First-principles data

Formula; Space group; Case; Functional; Result; experiment
Ga5P6H3; P1, #1; -; r2SCAN meta-GGA; average volume per atom 17.9 A^3/atom; -
CsRb3Se6; Cm, #8; -4.5% isotropic strain within the (001) plane; revPBE; hole effective mass (harmonic mean over directions) 1.462 m_0; -
rock-salt LaTe; Fm-3m, #225; P = 4.5 GPa; DFT (PBEsol); "a-axis lattice constant 6.258 Å; D_calc 7.224 g/cm3; average distance from each atom to its closest neighbor 3.129 Å; shortest Te–neighbor distance in the first coordination shell 3.129 Å; longest Te–X distance (X = first-shell neighbor) 3.129 Å; relative volume variation -6.125 %"; "LaTe (Fm-3m) at ambient pressure: a = 6.445 Å (X-ray diffraction); LaTe (cubic, Fm-3m) at ambient pressure: density 6.68 g/cm³ (theoretical density)"
Cs2Li5Zn2Cl11; R3, #146; -; r2SCAN meta-GGA; average volume per atom 27.5 A^3/atom; -